DFT results

compound	symmetry	system	expt.	theory	remark	result
Zn3SeS2(11-20) surface	P3m1	-	-	r2SCAN+rVV10	-	γ_surf 0.61 J/m2
CuSO4	C2/c	-	CuSO4 (Pnma): highest zone-centre phonon = 1195 cm⁻¹ (powder, Raman)	r2SCAN	without LO-TO splitting	highest Γ-point phonon frequency 1166 cm⁻¹
SrNiRuGe2	I-4m2	-	-	PBEsol	-	DOS within ~0.4 eV of EF 0.449 states/eV per atom
Ba2YGaS5	P-1	free carriers (electrons)	-	HSE06+SOC	-	thermoelectric power (TEP) at 300 K with doping of 1e+18 per cubic centimetre -434 μV/K; thermoelectric power (TEP) at 300 K with doping of 1e+19 per cubic centimetre -241 μV/K; thermoelectric power (TEP) at 300 K with doping of 1e+20 per cubic centimetre -84 μV/K
ZrPdAu4	C2/m	-	-	r2SCAN	-	second-order elastic constant C46 -16.1 GPa
Li3H3I2ClBr3	Cm	+1% biaxial strain in the (001) plane	-	r2SCAN	-	minimum optical phonon frequency ω_min at the Γ point (imaginary modes negative) 29.77 cm⁻¹; average high-frequency dielectric constant 2.784; directionally averaged long-wavelength refractive index 1.669
Hf2Ni9Ge	P4/mmm	-	-	r2SCAN	-	mean Hf Bader volume 11.8 Å^3; mean Ni Bader volume 12.0 Å^3; mean Ge Bader volume 12.7 Å^3
monoclinic hafnium oxide	-	sulfur–sulfur defect pair (S_O–S_O)	-	HSE06	a level of S_O–S_O may be missing	metastable charge-state transition level (+5/+4) referenced to the VBM 0.72 eV; metastable charge-state transition level (+5/+4) under the CBM 4.97 eV; metastable charge-state transition level (+4/+3) referenced to the VBM 2.22 eV; metastable charge-state transition level (+4/+3) under the CBM 3.47 eV; metastable charge-state transition level (+3/+2) referenced to the VBM 0.81 eV; metastable charge-state transition level (+3/+2) under the CBM 4.87 eV
Ca6Sb3As	P21/c	-	-	r2SCAN+rVV10	-	hull distance 73 meV per atom; cohesive energy (E_coh) 3.66 eV atom⁻¹; mass density 3.39 g/cc; formation energy per atom including spin-orbit coupling -1.190 eV atom⁻¹
Ba4YSn3O12	Im-3m	-	-	r2SCAN	-	asymmetry parameter η of the Sn EFG tensor 0.00
CaYFe2O6	Pmn21	-	-	HSE06	-	calculated smallest direct gap 1.43 eV
Mo3Ru3Ga2	R3m	-	-	optB88-vdW	doubtful: it includes the strain energy of another functional's geometry	formation enthalpy -0.07 eV atom⁻¹
TaTiPt10	C2/m	-	-	BEEF-vdW	-	DOS within ~0.4 eV of EF 0.783 states/eV per atom
CdZn3S4	P-43m	-	-	r2SCAN	without LO-TO splitting	highest Γ-point phonon frequency 324 cm⁻¹
NaYIn2Cl6	R3	-	-	HSE06	-	calculated minimum vertical band gap 4.711 eV
YNHCl	R-3m	-	-	HSE06	-	calculated VBM–CBM gap 4.21 eV
CrTi3S6	P-31c	-	-	r2SCAN	-	bulk elastic modulus 65 GPa
Ta3Cr	P4/mmm	-	-	RPA@r2SCAN	-	formation enthalpy 0.03 eV atom⁻¹
YMg4Ag	Pmma	-	-	r2SCAN	-	formation enthalpy -0.14 eV atom⁻¹
WMoS3Se	-	arsenic incorporated on the sulfur sublattice (As_S) (site 2 of 3) in a sheet, 16.7% As substitution	-	HSE06	doubtful	WF 5.83 eV
PdSn(BO3)2	P-1	-	-	HSE06	-	calculated VBM–CBM gap 3.08 eV
BaCaAu3	Cmcm	-	-	r2SCAN	-	Im ε_inter at ħω = 0.5 eV 51; Im ε_inter at ħω = 0.75 eV 29; Im ε_inter at ħω = 1 eV 15; Im ε_inter at ħω = 1.25 eV 17; Im ε_inter at ħω = 1.5 eV 17; Im ε_inter at ħω = 2 eV 10
Zn2Cd2S3Se	Pmm2	-	-	PBEsol	-	calculated minimum vertical band gap 1.151 eV
LiTl2V3F12	R-3m	-	-	HSE06	-	calculated VBM–CBM gap 3.10 eV
theta-alumina	-	magnesium–nitrogen defect pair (Mg_Al–N_O)	-	HSE06	-	binding energy Eb ((Mg_Al–N_O)[+2] from Mg_Al[0] + N_O[+2], > 0 is attractive) 1.41 eV; binding energy Eb ((Mg_Al–N_O)[+1] from Mg_Al[-1] + N_O[+2], > 0 is attractive) 1.29 eV; binding energy Eb ((Mg_Al–N_O)[0] from Mg_Al[-1] + N_O[+1], > 0 is attractive) 0.33 eV; binding energy Eb ((Mg_Al–N_O)[-1] from Mg_Al[-1] + N_O[0], > 0 is attractive) -0.29 eV; binding energy Eb ((Mg_Al–N_O)[-2] from Mg_Al[-1] + N_O[-1], > 0 is attractive) -1.04 eV
La8Ge5Te	I-4	-	-	r2SCAN	the magnetic order is undecided	maximum magnetic moment on an individual atom 0.09 μB; μ0M 0.04 T; magnitude of the spin polarization at the Fermi level 31 %; FM stabilisation energy against the most favourable competing order 1 meV per magnetic atom
c-indium oxide	-	silicon–vacancy defect pair (Si_In–V_In)	-	PBE0	the host may rearrange around Si_In–v_In(+1)	metastable charge-state transition level (+1/0) referenced to the VBM 2.35 eV
1T-zirconium diselenide	-	3d core orbital of zirconium, reference: zirconium, in space group 194	-	r2SCAN	-	EB referred to the valence-band maximum (VBM) 180.48 eV; ΔBE 1.68 eV; initial-state BE shift 0.92 eV; final-state screening contribution to the chemical shift 0.76 eV
Na2CaUCl8	P2/m	-	-	r2SCAN+U	-	formation enthalpy -2.23 eV atom⁻¹
Ti3Ta2Co2	C2/m	-	-	r2SCAN+SOC	-	net spin magnetization 0.06 T
zirconia	Pca21	vacancy on the oxygen sublattice (V_O), on the 4a site, fractional coordinates 0.13, 0.43, 0.36	-	r2SCAN with HSE06 band edges	further charges may be stable	PL band width W(300 K) for hole capture by the +1 state 0.60 eV
I-42d MgSiAs2(001) on P-4m2 AlInAs2(001) [zincblende (100)], fit 2	-	-	-	r2SCAN+rVV10	-	shortest interfacial contact distance 2.37 Å